{"formula": "tetragonal Zr4NiSn", "sg": "P4/mcc, #124", "xc": "r2SCAN", "lattice parameter a [Å]": 6.701, "length of lattice vector c [Å]": 5.577}
{"formula": "cubic Ba2YTaO6", "sg": "Fm-3m, #225", "expt.": "a = 8.42 Å (laboratory powder X-ray diffraction)", "xc": "PBE", "lattice parameter a [Å]": 8.511}
{"formula": "rhombohedral Mg2HfGeO6", "sg": "R3, #146", "case": "100% unlike-species pairs, R3 ordering", "xc": "HSE06", "lattice parameter a [Å]": 5.111, "length of lattice vector c [Å]": 13.71, "mass density [g/cm³]": 6.353, "⟨dNN⟩ [Å]": 1.943}
{"formula": "rhombohedral MgCN2", "sg": "R-3m, #166", "case": "Rh substituting for Mg (Rh_Mg), site fraction 1/16", "xc": "PBEsol", "lattice parameter a [Å]": 3.253, "length of lattice vector c [Å]": 14.16, "avg. dopant–NN distance (6 neighbors) [Å]": 2.175, "volumetric strain based on volume per atom [%]": -0.408}
{"formula": "FeCoAl2", "sg": "P4/mmm", "case": "Hg substituting for Al, under +2.25% of biaxial strain in the (001) plane, 25% Hg", "xc": "PBEsol", "lattice parameter a [Å]": 2.894, "length of lattice vector c [Å]": 5.929, "avg. dopant–NN distance (14 neighbors) [Å]": 2.731, "volumetric strain based on volume per atom [%]": 6.340}
{"formula": "tetragonal Fe4Pt", "sg": "I4/m, #87", "case": "Zn substituting for Pt (Zn_Pt), site fraction 1/5", "xc": "r2SCAN", "lattice parameter a [Å]": 6.540, "length of lattice vector c [Å]": 2.933, "avg. dopant–NN distance (14 neighbors) [Å]": 2.703, "volumetric strain based on volume per atom [%]": -0.737}
{"formula": "rutile GeO2", "expt.": "a = 4.4, c = 2.87 Å (C4 (rutile) type)", "xc": "optB88-vdW", "lattice parameter a [Å]": 4.460, "length of lattice vector c [Å]": 2.907}
{"formula": "rhombohedral RbTlS", "sg": "R3m, #160", "xc": "HSE06", "lattice parameter a [Å]": 4.378, "length of lattice vector c [Å]": 19.05}
{"formula": "Ga3Al3As4Sb2", "sg": "P3m1", "xc": "r2SCAN", "lattice parameter a [Å]": 4.132, "length of lattice vector c [Å]": 20.29, "mass density [g/cm³]": 4.613, "⟨dNN⟩ [Å]": 2.490}
{"formula": "orthorhombic USSe", "sg": "Pnma, #62", "xc": "PBEsol", "lattice parameter a [Å]": 7.173, "unit-cell parameter b [Å]": 4.002, "length of lattice vector c [Å]": 8.534, "mass density [g/cm³]": 9.465, "⟨dNN⟩ [Å]": 2.780, "smallest first-neighbour distance of selenium [Å]": 2.972}
{"formula": "cubic RbKHgTe", "sg": "F-43m, #216", "xc": "HSE06", "lattice parameter a [Å]": 8.550, "mass density [g/cm³]": 4.811, "⟨dNN⟩ [Å]": 3.702}
{"formula": "orthorhombic Sc2Te3", "sg": "Fddd, #70", "case": "under an applied pressure of 0.5 GPa", "expt.": "Sc2Te3 (Fddd): a = 8.222, b = 11.629, c = 24.608 Å (298 K, diffraction, on the paper's own axes); Sc2Te3 (hexagonal) at ambient pressure: density 5.29 g/cm³ (298 K)", "xc": "HSE06", "lattice parameter a [Å]": 8.264, "unit-cell parameter b [Å]": 11.66, "length of lattice vector c [Å]": 24.68, "mass density [g/cm³]": 5.279, "⟨dNN⟩ [Å]": 2.899, "smallest first-neighbour distance of scandium [Å]": 2.895}
{"formula": "orthorhombic Sr2Bi2O7", "sg": "Imma, #74", "case": "Y substituting for Sr (Y_Sr) (site 1 of 2), site fraction 1/8", "xc": "r2SCAN", "lattice parameter a [Å]": 7.785, "unit-cell parameter b [Å]": 10.85, "length of lattice vector c [Å]": 7.859, "avg. dopant–NN distance (8 neighbors) [Å]": 2.494, "volumetric strain based on volume per atom [%]": -0.412}
{"formula": "rhombohedral In5N2PAs2", "sg": "R3m, #160", "case": "under biaxial strain of +2.4% in the (0001) plane", "xc": "r2SCAN", "lattice parameter a [Å]": 4.055, "length of lattice vector c [Å]": 48.61, "mass density [g/cm³]": 5.634, "⟨dNN⟩ [Å]": 2.379, "smallest first-neighbour distance of arsenic [Å]": 2.566, "maximum distance from As to its first-shell neighbors [Å]": 2.648}
{"formula": "tetragonal HfCo2BSi", "sg": "I4mm, #107", "xc": "r2SCAN", "lattice parameter a [Å]": 3.582, "length of lattice vector c [Å]": 8.958, "mass density [g/cm³]": 9.686, "⟨dNN⟩ [Å]": 2.217, "mean Si–neighbor distance (5 nearest neighbors) [Å]": 2.199}
{"formula": "cubic NiCuTe", "sg": "F-43m, #216", "xc": "PBEsol", "lattice parameter a [Å]": 5.785, "mass density [g/cm³]": 8.570, "⟨dNN⟩ [Å]": 2.505, "smallest interatomic separation [Å]": 2.505}